Ni3Sn-type LaAl3 (P63/mmc) was studied in RPBE, where its ΔEf equals -0.45 eV per atom. In the lab, it shows a formation enthalpy of -176 kJ/mol (powder, direct calorimetry).

orthorhombic ScMgB4 (Immm) was studied in DFT (r2SCAN), where its elastic tensor component C11 equals 517 GPa, its elastic tensor component C12 equals 45.3 GPa, its elastic tensor component C13 equals 32.9 GPa, its elastic tensor component C22 equals 461 GPa, its elastic tensor component C23 equals 53.5 GPa and its elastic tensor component C33 equals 352 GPa.